Experimental results

compound & method & unit cell volume [Å³] \\
\hline
Pr2(Zn2Ge)3 (P-62m, 11 atoms per cell, X-ray powder diffraction) & experiment & 207.9 \\